At the diffusion Monte Carlo on cohesion (with LDA's fixed nodes) level, Ba2CaSeO6 in Fm-3m shows a diffusion Monte Carlo cohesive energy of 4.86 eV atom⁻¹.
According to DFT (r2SCAN), the Ta-W-Al compound Ta<sub>3</sub>W<sub>2</sub>Al in P4/mmm, no. 123 has a formation enthalpy of -0.16 eV atom⁻¹.
At the DFT (r2SCAN) level, Sc<sub>3</sub>Ge<sub>2</sub>S in Immm, no. 71 shows a V/N of 19.9 Å3/atom.
According to DFT (r2SCAN), the Hf-Zr-Ir-Pt compound Hf<sub>2</sub>ZrIr<sub>6</sub>Pt<sub>3</sub> in C2/m, no. 12 ((001) biaxial strain, ε = +0.75%) has a V/N of 15.7 Å3/atom.
At the SCAN+rVV10 level, the Ta-Ni compound TaNi<sub>7</sub> in C2/m, no. 12 (non-spin-polarized) shows a D(E) averaged from about 0.4 eV below to about 0.4 eV above E<sub>F</sub> of 1.340 states/eV per atom.
At the r2SCAN with HSE06 band edges level, a S interstitial in hexagonal gallium sesquisulfide in P6<sub>1</sub>, no. 169 (at the defect's most favorable μ limit) shows a formation energy at the VBM for charge state +2 of 0.60 eV, a formation energy at the VBM for charge state +1 of 1.01 eV, a formation energy at the VBM for charge state 0 of 1.73 eV, a formation energy at the VBM for charge state -1 of 4.31 eV and a formation energy at the VBM for charge state -2 of 5.79 eV.
At the DFT-LDA level, a 2D slab of chloromagnesite (magnesium dichloride) (2-layer-thick film) shows a cleavage energy of 0.17 J/m^2.
At the r2SCAN+D3(BJ)-ATM level, SnInScSrO<sub>6</sub> in R3, no. 146 shows a V/N of 13.2 Å3/atom.
According to DFT (r2SCAN), the Ca-Sc-Ag compound Ca<sub>4</sub>ScAg<sub>5</sub> in P4/mmm, no. 123 has an ε<sub>1</sub> at 633 nm of -8.8 and an ε″(633 nm) of 8.4.
At the r2SCAN+rVV10 level, P6<sub>3</sub>/mmc dihafnium sulfide (0001) on a R-3m GST124(0001) substrate (remark: this method failed a lab check: work of separation) shows an interface separation energy of 2.38 J/m^2.
At the DFT (r2SCAN) level, β-potassium tetrafluoroargentate(II) shows a magnetic moment at the Ag site of 0.56 μB.
According to DFT (r2SCAN), the Mg-Au-Ga compound Mg<sub>5</sub>Au<sub>6</sub>Ga in Immm, no. 71 has an intensity reflection coefficient at 450 nm of 85 %, an intensity reflection coefficient at 550 nm of 86 %, an intensity reflection coefficient at 633 nm of 85 % and an intensity reflection coefficient at 650 nm of 84 %.
According to r2SCAN+rVV10, CsAgZnCl5 in C2/c has an average Bader charge of Cs of 0.88 e, an average Bader charge of Ag of 0.87 e, an average Bader charge of Zn of 1.18 e and an average Bader charge of Cl of -0.58 e.
At the r2SCAN+rVV10 level, TlScSe2 in R-3m shows a m<sub>h</sub>* (ab plane) of 0.52 m_e and a m*<sub>h</sub>,∥c of 0.13 m_e.
At the a hybrid's calculation of manganese's light (HSE06 ΔSCF on r2SCAN+U's structure, scaled to measurement) level, CsTlMgSnO4 in P21 shows an E<sub>em</sub>(Mn²⁺) of 2.19 eV.
At the DFT (PBEsol) level, the Ni-Co-Al compound NiCoAl<sub>5</sub> in P4/mmm, no. 123 shows a D(E) averaged from about 0.4 eV below to about 0.4 eV above E<sub>F</sub> of 0.351 states/eV per atom.